r²SCAN run on ZrPd₆Au [P4/mmm] (remark: metallic, and in good metals electrons carry most of the heat) finished: bulk-to-shear modulus ratio = 3.06, compressional wave velocity = 4.59 km/s, transverse sound velocity = 2.19 km/s, vm = 2.46 km/s, Debye temperature = 292 K, minimum lattice contribution to the thermal conductivity = 0.79 W m⁻¹ K⁻¹
r²SCAN run on Ti₃GaN [Pm-3m] finished: volume-specific absorption cross-section σ_abs/V of a small sphere in H₂O (400–700 nm) = 10 μm²/μm³, volume-specific absorption cross-section σ_abs/V of a small sphere in H₂O (700–1350 nm) = 5.6 μm²/μm³
r²SCAN+rVV10 shifted to the HSE06 gap run on Ba₂P₇Cl [P2₁/m] finished: refractive index at 589 nm at 21° to the c axis = 2.82, real part of the refractive index at 589 nm with the electric field 27° off the a axis = 2.87, refractive index along the b axis at 589 nm = 2.95
r²SCAN run on TiAu4In [Pmmm] finished: net magnetization = 0.088 T, spin polarization of the density of states at the Fermi level = 29 %
r²SCAN+rVV10 run on Mg₃BiSb [P3m1] finished: magnesium phonon band centre = 188 cm-1, bismuth phonon band centre = 69 cm-1, antimony phonon band centre = 97 cm-1
r²SCAN run on rock-salt NaCl(001) surface, 8.4 Å thick film finished: theoretical bandgap energy = 5.95 eV; vs experimental value: bulk NaCl (Fm-3m): band gap = 9.0 eV (approximate, optical absorption)
HSE06+BSE run on AgBC₄PN₃ [R3m], ε_[11-20] = -1.2%, uniaxial finished: binding energy E_bind of the lowest momentum-direct exciton = 2.845 eV, optical gap (lowest bright exciton) = 3.633 eV
SevenNet-0 (machine-learned potential) run on Sc3C2 [R-3m] finished: heat of formation = -0.60 eV/atom
r²SCAN run on VW₄Si₁₀ [I4/mmm] finished: maximum phonon energy = 57 meV
r²SCAN run on Ni₅Pt₇ [C2/m], oxygen interstitial finished: binding energy Eb of one inserted O atom = 0.33 eV, partial atomic volume of a single added O atom = 11.4 Å3, change in total magnetic moment of the cell on adding one O atom = 0.75 μ_B
r²SCAN run on Ti₃VGa₂ [Cmmm] finished: volume-specific absorption cross-section σ_abs/V of a small sphere in H₂O (400–700 nm) = 12 μm²/μm³, volume-specific absorption cross-section σ_abs/V of a small sphere in H₂O (700–1350 nm) = 4.3 μm²/μm³
r²SCAN run on Na4CaOs3O12 [P3] finished: heat of formation = -1.63 eV/atom
PBEsol + SOC run on hexagonal WC finished: resistivity ρ at 300 K = 13.0 micro-ohm cm; vs experimental value: resistivity = 19.2 μΩ cm (WC type)
r²SCAN with HSE06 band edges run on Bi₂MgO₄ [C2/m], samarium on the bismuth site (remark: 4f levels left out) finished: (0/+1) defect level above the top of the valence band = 0.56 eV, donor ionization energy (0/+1) = 2.67 eV
r²SCAN+D3(BJ) run on CrIrTe [Cmcm], under an applied pressure of 6 GPa finished: electronic density of states near the Fermi level (within about 0.2 eV) = 0.376 states/eV per atom
r²SCAN run on ZrFe4Pd [F-43m] finished: real part ε1 of the complex permittivity for 633 nm light = -5.3, imaginary relative permittivity (2nk) at 633 nm = 28
r²SCAN run on Mg₂Ag₇Sn₂Sb [Cmmm] finished: theoretical bandgap energy = 0.00 eV
r²SCAN run on La₉Ni₅O₁₉(010) surface [Pmma] finished: surface energy per unit area = 1.39 J/m^2
GW (G0W0 from r²SCAN) run on ScBr₃ [R-3] finished: theoretical Eg (direct) = 5.58 eV, quasi-particle pole strength at the valence band top = 0.78, QP renormalization factor Z_CBM = 0.74, theoretical energy gap including spin-orbit interaction = 5.26 eV, theoretical SOC-corrected minimum direct gap = 5.52 eV; vs experimental value: optical gap = 3.5 eV (p to d band edge, approximate, optical absorption)
r²SCAN run on PdF₃ [R-3c], [1-100]–[11-20] shear strain: +5.4% finished: electronic density of states near the Fermi level (within about 0.2 eV) = 0.548 states/eV per atom, E(ε) − E(0) = 1.905 meV per atom, shear component of the stress tensor = 0.877 GPa
r²SCAN run on SrRh₂ [Fd-3m] finished: maximum local magnetic moment = 0.29 μ_B, net magnetization = 0.11 T, magnitude of the spin polarisation of the Fermi-level density of states = 34 %, energy of the lowest non-ferromagnetic order relative to the ferromagnetic state = 9 meV per magnetic atom
r²SCAN run on NiRuIr₃ [P2₁/m] finished: volume = 13.4 Å^3/atom
PET-OMat-S+D3(BJ) (machine-learned potential) run on BeZnS₂ [P-4m2] finished: minimum optical phonon frequency ω_min at the Γ point (imaginary modes negative) = 141.4 cm-1
r²SCAN+rVV10 with HSE06 band edges run on Hg₂ZnTe₃ [Cc], hydrogen interstitial finished: (0/+1) defect level above the top of the valence band = 0.66 eV, donor ionization energy (0/+1) = 0.00 eV
HSE06 run on Tl₂CS₃ [C2/c] finished: clamped-ion dielectric permittivity ε(∞) = 6.76, refractive index = 2.60, refractive index anisotropy (Δn) = 0.299, reflectance in the transparent region below the gap = 0.198, electronic contribution to the polarizability = 22.3 Å³ per formula unit
MS0 run on Li2TiF6 [P-31m] finished: volume = 10.0 Å^3/atom; vs experimental value: Li2TiF6 (P42/mnm): volume = 10.64 Å³/atom (diffraction)
the study of adsorption in HSE06 (starting from r²SCAN+rVV10's structures) run on Ag7Sn [Fm-3m], (111) surface finished: COOH adsorption energy (HSE06) = 0.16 eV, HSE06-calculated ΔΔE_ads(COOH − HCOO) = 0.792 eV, HCOO adsorption energy (HSE06) = -0.63 eV
r²SCAN run on calcite-type NaNO₃ (remark: without LO-TO splitting) finished: highest-frequency Γ mode without LO–TO splitting = 1410 cm-1; vs experimental value: NaNO3 (R-3c): highest zone-centre phonon = 1384 cm⁻¹ (powder, film, micro-Raman)
r²SCAN run on CaLa6Mg2 [C2/m] finished: number of 5d electrons per lanthanum atom in filled states = 2.5, normalized first moment of the occupied La 5d projected density of states about EF = -0.93 eV, number of 4f electrons per lanthanum atom in filled states = 0.1, normalized first moment of the occupied La 4f projected density of states about EF = -0.61 eV
HSE06 run on ThPa₂O₇ [R-3m] finished: theoretical bandgap energy = 4.61 eV
HSE06 run on β-Ga₂O₃ [C2/m], oxygen–oxygen defect pair (Oᵢ–Oᵢ) (remark: O_i–O_i(-4) may not be converged; shallow levels aren't counted) finished: minimum stable defect charge q = -4 e
r²SCAN+rVV10 run on Cu₂InAlTe₄ [I-4], at T = 300 K finished: phonon frequency below which 50% of the heat is carried for a grain size of 100 nm = 43 cm-1, phonon frequency below which 90% of the heat is carried for a grain size of 100 nm = 92 cm-1